We ran HSE06 on HgCoS2 (space group #194) and found that its calculated Eg is 0.00 eV.

When holes in layered LiRhO2 (space group #166) is calculated with HSE06 + SOC, the thermoelectric power (TEP) at 900 K with doping of 1e+18 per cubic centimetre is 879 μV/K, the thermoelectric power (TEP) at 900 K with doping of 1e+19 per cubic centimetre is 681 μV/K, the thermoelectric power (TEP) at 900 K with doping of 1e+20 per cubic centimetre is 483 μV/K and the thermoelectric power (TEP) at 900 K with doping of 1e+21 per cubic centimetre is 285 μV/K.

When NaZn11 (space group #141) is calculated with r2SCAN, the ρ is 6.59 g/cm3, the decomposition energy (negative if stable) is 20 meV/atom, the cohesive energy (E_coh) is 1.50 eV/atom and the density of states at the Fermi level is 0.21 per eV per atom.

When Ba5B4O10F2 (space group #15) is calculated with r2SCAN, the average partial charge on barium by Bader partitioning is 1.65 e, the average partial charge on boron by Bader partitioning is 2.39 e, the average partial charge on oxygen by Bader partitioning is -1.61 e and the average partial charge on fluorine by Bader partitioning is -0.85 e.

When Ba2RuIrO6 (space group #166) is calculated with r2SCAN + SOC, the MAE density is -2.47 MJ/m³ and the magnetocrystalline energy is -2.1 meV per magnetic atom.

When MgPtTe2 (space group #71) is calculated with HSE06, the calculated band gap with SOC is 0.00 eV.

We ran HSE06 + SOC on holes in chalcopyrite BeSnAs2 (space group I-42d) and found that its thermoelectric power (TEP) at room temperature with doping of 1e+18 per cubic centimetre is 376 μV/K, its thermoelectric power (TEP) at room temperature with doping of 1e+19 per cubic centimetre is 210 μV/K, its thermoelectric power (TEP) at room temperature with doping of 1e+20 per cubic centimetre is 94 μV/K and its thermoelectric power (TEP) at room temperature with doping of 1e+21 per cubic centimetre is 34 μV/K.

When KPu(AsO4)2 (space group #12) is calculated with r2SCAN, the saturation magnetization is 0.16 T.

We ran r2SCAN+U on Cs2CuNi3F12 (space group #166) and found that its magnitude of the Ni quadrupole coupling constant is 8.06 MHz and its highest nuclear quadrupole resonance frequency of nickel is 4.03 MHz.

We ran MS2 on cubic Laves phase LuAl2 (space group Fd-3m) and found that its a is 7.688 Å. Measurements on LuAl2 (Fd-3m) find a = 7.742 Å (powder XRD).

We ran MACE-MPA-0 (machine-learned potential) on MoFe3Si2 (space group P4/mmm) (+1.6% uniaxial strain along [001]) and found that its mean atomic volume is 11.1 Å³/atom.

When Y2MgIr2 (space group C2/c) is calculated with r2SCAN, the density of states at the Fermi level is 0.36 per eV per atom.

We ran PET-OMAD-S+D3(BJ) (machine-learned potential) on ordered Rb2S0.5Se0.5 (space group #166) and found that its lowest ω_opt(Γ) (< 0 if imaginary) is 40.92 cm⁻¹.

We ran r2SCAN+U+rVV10 and HSE06 on AuTiF6 (space group P-1) and found that its frequency of the most intense IR-active phonon is 480 cm⁻¹, its infrared intensity IIR of the strongest IR-active phonon is 1199 km/mol, its total integrated IR intensity is 4117 km/mol and its highest polar LO phonon frequency is 761 cm⁻¹.

When cubic Mo3Ge(100) deposited on cubic CaO(100) is calculated with r2SCAN+rVV10, the minimum atom–atom distance between film and substrate is 2.06 Å and the dipole potential step across the interface is 2.44 eV.

When zinc on the selenium site in ordered Mg0.5Zn0.5Se (space group #115) is calculated with DD-RSH-CAM (remark: further charges may be stable), the (2+/4+) CTL above the VBM is 0.80 eV, the (2+/4+) CTL below the CBM is 2.93 eV, the (+/2+) CTL above the VBM is 2.20 eV, the (+/2+) CTL below the CBM is 1.52 eV, the (0/+) CTL above the VBM is 2.53 eV and the (0/+) CTL below the CBM is 1.19 eV.

When RbKLiAlH6 (space group #166) is calculated with HSE06, the calculated min. direct gap is 3.81 eV.

When MnNi5Ga6 (space group #71) is calculated with HSE06 (remark: not the ground state; doubtful: it relaxed to a cell whose proportions differ from the given one's by over 8%), the density of states N(E) averaged over approximately EF ± 0.4 eV is 0.266 states/eV per atom, the DOS spin polarization near EF is -8.61 % and the largest on-site spin moment is 4.096 Bohr magnetons.

When Ba2RhPd (space group #160) (under uniaxial strain of +2.25% in the [1-100] direction) is calculated with PBEsol, the density of states N(E) averaged over approximately EF ± 0.2 eV is 0.714 states/eV per atom, the ⟨vF⟩ is 2.535 10⁵ m/s, the strain energy is 2.636 meV/atom and the σ (uniaxial, tension positive) is 1.020 GPa.

When SrVCoAs2 (space group #119) is calculated with r2SCAN, the resistivity–mean free path product along the worst axis is 181 ×10⁻¹⁶ Ω m² and the transport spin polarization Pt is 100 %.

When CaCoF6 (space group R-3) is calculated with r2SCAN+U, the shear modulus is 17.9 GPa, the elastic modulus (E) is 42.6 GPa, the Poisson's ratio ν is 0.19, the ρ is 3.37 g/cm3, the inverse volume compressibility is 21.0 GPa and the universal anisotropy index A^U is 7.8.

When ZrFeAl (space group Imma) is calculated with r2SCAN, the shear modulus is 86 GPa and the elastic modulus (E) is 208 GPa.

We ran r2SCAN on Sr2Pt4In3 (space group #64) and found that its resistivity–mean free path product along the worst axis is 26.7 ×10⁻¹⁶ Ω m².

We ran r2SCAN+rVV10 on the (101) face of TiSnS3 (space group #62) (Sn termination above S and S, from the bulk band edges) and found that its E_vac − E_VBM is 4.86 eV.

When CrVO2(OH)2 (space group #12) is calculated with r2SCAN+rVV10, the shear modulus is 47 GPa and the elastic modulus (E) is 125 GPa.

We ran r2SCAN on La3GaO6 (space group #36) (at a temperature of 300 K) and found that its κL along a in a single 100 nm grain is 2.0 W/m-K, its grain-interior phonon thermal conductivity parallel to b at 100 nm grain size is 1.8 W/m-K and its phonon thermal conductivity in the c direction inside one 100 nm grain is 2.7 W/m-K.

We ran HSE06 on Ba2Ag5AmS6 (space group #12) and found that its calculated Eg is 1.24 eV.

We ran PBEsol on MoPdCoNiGe2 (space group #99) (2:2 superlattice) and found that its calculated Eg is 0.00 eV.

When Bi2Se2S (space group #166) (at a temperature of 300 K) is calculated with r2SCAN+rVV10, the upper cut-off frequency enclosing 50% of the integrated spectral thermal conductivity κ(ω) is 30 cm⁻¹ and the upper cut-off frequency enclosing 90% of the integrated spectral thermal conductivity κ(ω) is 111 cm⁻¹.

We ran r2SCAN+rVV10 with HSE06 band edges on copper on the indium site in CuInGeSe4 (space group #82) (remark: further charges may be stable) and found that its number of unpaired electrons (q = 0) is 2, its number of unpaired electrons (q = -1) is 1 and its number of unpaired electrons (q = -2) is 0.00.

When Ba2LaIrO6 (space group C2/m) is calculated with r2SCAN, the distance between the nearest iridium and oxygen atoms is 1.96 Å, the distance between the nearest lanthanum and oxygen atoms is 2.34 Å and the distance between the nearest barium and oxygen atoms is 2.80 Å.

We ran r2SCAN+rVV10 on SiS2 (space group #14) (at a temperature of 600 K) and found that its median heat-carrier speed in the least thermally conductive direction is 1.4 km s⁻¹ and its median phonon scattering time for heat-carrying modes in the direction of poorest heat conduction is 6.6 ps.